Simulation summary

Experiment gives unstrained BAs (cubic, F-43m) a Poisson's ratio of 0.22. Experiment gives unstrained BAs (zincblende, F-43m) a Debye temperature of 800 K.
Q: What does PBEsol give for cubic BAs (F-43m, cubic) (+1.6% (111) biaxial strain)?
A: The Poisson's ratio (Hill average) is 0.128, the longitudinal speed of sound in a polycrystal is 7.531 km/s, the transverse speed of sound in a polycrystal is 4.921 km/s and the elastic Debye temperature is 667.1 K.

Experiment gives NiGa (Pm-3m) a formation enthalpy of -89.7 kJ/mol (by high-temperature direct synthesis calorimetry).
Task: estimate the LDA result for B2 NiGa.
Answer: formation energy -0.42 eV/atom

Q: What does HSE06, on the structure from r2SCAN+rVV10 give for Li9Br7Cl2 (Fm-3m, cubic)?
A: The electronic permittivity in HSE06 is 3.18.

Q: What does PBE give for BaGaGeBi (I4/mmm)?
A: The density is 6.78 g/cm³, the energy above competing phases is 42 meV/atom, the cohesive energy is 3.16 eV/atom and the states at Fermi level is 0.32 per eV per atom.

Q: What does PBE+D3(BJ) give for a freestanding sheet of MoSSe (Imm2, orthorhombic) (2-layer stack)?
A: The cleavage energy is 0.56 J/m2.

Task: estimate the a calculation of effective masses (r2SCAN on HSE06's structure, without spin-orbit coupling) result for Mg3BN3 (P6_3/mmc, hexagonal) (remark: or more).
Answer: hole mass in the heaviest direction 50 mₑ

Task: estimate the r2SCAN result for Mg2HfTa6O11 (P-3m1, trigonal).
Answer: volume 12.1 Å³/atom

In the lab, SrSb2O6 (P-31m) shows a volume of 14.35 Å³/atom (294 K, diffraction).
Q: What does PBE give for PbSb2O6-type SrSb2O6 (P-31m)?
A: The volume is 15.1 Å³/atom.